Computed values

| Compound | Space group | Case | Functional | Remark | Mean atomic volume [Å³/atom] | expt. |
|---|---|---|---|---|---|---|
| orthorhombic SiTe3 | Pnma | - | r2SCAN+rVV10 | - | 33.3 | - |
| triclinic C6H8Cl6Cu2N4 | P-1 | -2.4% biaxial strain in the (001) plane | PET-OMat-S+D3(BJ) (machine-learned potential) | not the ground state | 12.2 | unstrained C6H8Cl6Cu2N4 (P-1): volume = 13.16 Å³/atom (293 K, diffraction) |
| tetragonal HfNbAg | P4/nmm | - | r²SCAN | - | 18.9 | - |
| baddeleyite titania | - | +1.5% biaxial strain in the (001) plane | r²SCAN | - | 9.9 | unstrained TiO2 (P21/c): volume = 8.68 Å³/atom (diffraction) |
| monoclinic ordered Sr2.5Ca0.5Ag2Zn | C2/m | at 8 GPa | r²SCAN | - | 24.1 | - |
| monoclinic Bi2IrO5 | C2/c | - | r2SCAN+rVV10 | - | 13.5 | - |
| KS | P63/mmc | started as wurtzite | PBEsol | - | 39.6 | - |
| Li8Rh4O11 | P1 | - | r²SCAN | - | 9.2 | - |
| Ta2V0.25Co0.75O6 | P42/mnm | random alloy | r2SCAN+U | - | 11.5 | - |
| anduoite (ruthenium diarsenide) | - | - | optB86b-vdW | - | 16.9 | volume = 16.61 Å³/atom (diffraction) |
| HfSb2 | I4/mmm | - | MS1 | - | 22.2 | HfSb2 (Pnnm): volume = 24.00 Å³/atom (diffraction) |
| orthorhombic TiW2Al6 | C222 | at 6 GPa | TM | - | 14.9 | - |